First-principles data

Crystal; Symmetry; Case; Theory; Remark; Result; experiment
BaSr3O4; Cmmm, No. 65; CB electrons; r2SCAN + spin-orbit coupling; -; "thermoelectric power at 600 K and a carrier density of 1e+18 cm⁻³ -593 μV K⁻¹; thermoelectric power at 600 K and a carrier density of 1e+19 cm⁻³ -397 μV K⁻¹; thermoelectric power at 600 K and a carrier density of 1e+20 cm⁻³ -212 μV K⁻¹; thermoelectric power at 600 K and a carrier density of 1e+21 cm⁻³ -72 μV K⁻¹"; -
KLaSiS4; P21, No. 4; -; r2SCAN+rVV10; -; "first-order pressure coefficient of the electronic gap -133 meV/GPa; calculated slope of Eg versus the natural logarithm of volume 3.23 eV; calculated direct-gap volume deformation potential aV 3.31 eV; hydrostatic bulk modulus 24.3 GPa"; -
Pb8Zn(BO3)6; R-3, No. 148; hole-type charge carriers; HSE06 + spin-orbit coupling; -; "thermoelectric power at 900 K and a carrier density of 1e+18 cm⁻³ 767 μV K⁻¹; thermoelectric power at 900 K and a carrier density of 1e+19 cm⁻³ 568 μV K⁻¹; thermoelectric power at 900 K and a carrier density of 1e+20 cm⁻³ 370 μV K⁻¹; thermoelectric power at 900 K and a carrier density of 1e+21 cm⁻³ 177 μV K⁻¹"; -
NaSrHgBi; F-43m, No. 216; -; HSE06; -; "a-axis length 7.920 Å; ρ 6.956 g/cc; average nearest-neighbor distance 3.429 Å; mean Hg–neighbor distance (8 nearest neighbors) 3.429 Å"; -
CsCl-type NdCd(100)/cubic InP(100) stack; -; -; r2SCAN+rVV10 with HSE06 band edges; "this method failed a lab check: a barrier's change between two metals on one substrate; 4f levels left out"; "n-type barrier height 0.26 eV; p-type barrier height 1.12 eV"; -
(O2)Al2F8; P-1; -; r2SCAN+rVV10; -; "ρ 2.83 g/cc; ΔE vs. competing phases 20 meV per atom; cohesive energy Ec 4.32 eV atom⁻¹"; -
Li2GeAs2; P21/c, No. 14; -; r2SCAN shifted to the HSE06 gap; -; "calculated energy difference ΔE (absorption onset minus band gap) 0.36 eV; energy at which direct absorption first reaches 10 per micrometre 2.02 eV; direct absorption coefficient at 589 nm 12 per μm; ideal solar cell efficiency for a 0.5 μm thick absorber with direct absorption only 21.5 %"; -
cubic ZnTe; -; carriers: both; a thermal average over PBEsol's bands (fitted to HSE06's, with spin-orbit coupling); -; "n-type conductivity effective mass from HSE06 bands 0.122 m₀; conductivity effective mass of holes from the HSE06 band structure 0.492 m₀"; -
CsErZnTe3; Cmcm, No. 63; -; revPBE+D3; -; "a-axis length 4.311 Å; cell length b 16.729 Å; lattice constant c 11.441 Å"; a = 4.36, b = 16.706, c = 11.534 Å (153 K, diffraction, on the paper's own axes)
Mg2Ag2Zn5Al; P4/mbm, No. 127; -; r2SCAN; -; "dNN(Ag–Zn) 2.56 Å; dNN(Mg–Ag) 2.59 Å; Zn–Zn nearest-neighbor distance 2.64 Å; dNN(Zn–Al) 2.79 Å"; -
Pt2Si; I4/mmm, No. 139; uniaxially strained by +2% along [001], zero transverse strain; HSE06; -; calculated electronic band gap 0.0 eV; -
graţianite (Bi2MnS4); -; T/K = 300; r2SCAN; -; "phonon thermal conductivity in the a direction inside one 100 nm grain 0.95 W/(m·K); intragrain lattice thermal conductivity along b for a grain size of 100 nm 1.9 W/(m·K); grain-interior phonon thermal conductivity parallel to c at 100 nm grain size 0.56 W/(m·K)"; -
Cd(N2H5)2(SO4)2; P-1; -; r2SCAN+rVV10; -; "average net Bader charge per Cd atom 1.39 e; average net Bader charge per N atom -0.80 e; average net Bader charge per H atom 0.50 e; average net Bader charge per S atom 4.06 e; average net Bader charge per O atom -1.42 e"; -
Sb2SeS2; Pnma, No. 62; -; r2SCAN+rVV10 and r2SCAN; -; directionally averaged high-frequency permittivity 19.20; -
CaRhGe2; Cmcm; -; r2SCAN; -; "real relative permittivity (n² − k²) at 633 nm -4.0; imaginary dielectric function ε2(633 nm) 13"; -
HfTi3; Cmcm, No. 63; -; r2SCAN+SOC; -; calculated electronic band gap 0.0 eV; -
Se; C2/m, No. 12; -; r2SCAN+rVV10; -; "monolayer thickness t (top to bottom atomic plane) 1.76 Å; stacking period per layer in the parent crystal 4.06 Å; shortest distance between atoms in adjacent layers 3.52 Å"; -
Sc10Ge3Sb3; P-62m, No. 189; Mössbauer signal from 121Sb nuclei; r2SCAN; -; "chemical isomer shift of antimony with respect to InSb 1.72 mm/s; quadrupolar coupling constant at the Sb nucleus -4.60 mm/s; electric field gradient Vzz at Sb 10.5 ×10²¹ V/m²; EFG asymmetry parameter η at the Sb site 0.09"; -
Y6TaNbO14; C2/m, No. 12; neutral O monovacancy (VO) (site 2 of 5), 44 atoms/cell; HSE06; -; greatest distance moved by any host atom 0.463 Å; -
BaPtO2; Cmcm; -; r2SCAN; elastically unstable; "44 component of the elastic stiffness tensor in Voigt notation 12.4 GPa; 55 component of the elastic stiffness tensor in Voigt notation -23.8 GPa; 66 component of the elastic stiffness tensor in Voigt notation 38.3 GPa"; -
KAg2AsCl6; R3, No. 146; -; r2SCAN+rVV10; -; splitting of the top two valence bands 0.00 eV; -
La2SnO2S3; Pnma; -; r2SCAN; -; "average linear CTE at 100 K 9.1 ppm/K; average linear CTE at 200 K 12.1 ppm/K; average linear CTE at room temperature 13.1 ppm/K; average linear CTE at 400 K 13.6 ppm/K; average linear CTE at 500 K 13.8 ppm/K; average linear CTE at 700 K 14.0 ppm/K"; -
Cs2RuF6; I4/mmm; -; r2SCAN; -; "electron occupation of the 5p subshell per cesium atom 6.0; barycentre of the filled part of the Cs 5p band referenced to the valence band edge Ev -7.31 eV; electron occupation of the 4d subshell per ruthenium atom 5.6; barycentre of the filled part of the Ru 4d band referenced to the valence band edge Ev -4.08 eV; electron occupation of the 2p subshell per fluorine atom 5.6; barycentre of the filled part of the F 2p band referenced to the valence band edge Ev -4.67 eV"; -
C9H13NO3; P21; -; r2SCAN+rVV10; -; "convex hull distance ΔE_hull 159 meV per atom; cohesive energy Ec 4.67 eV atom⁻¹; ρ 1.39 g/cc"; -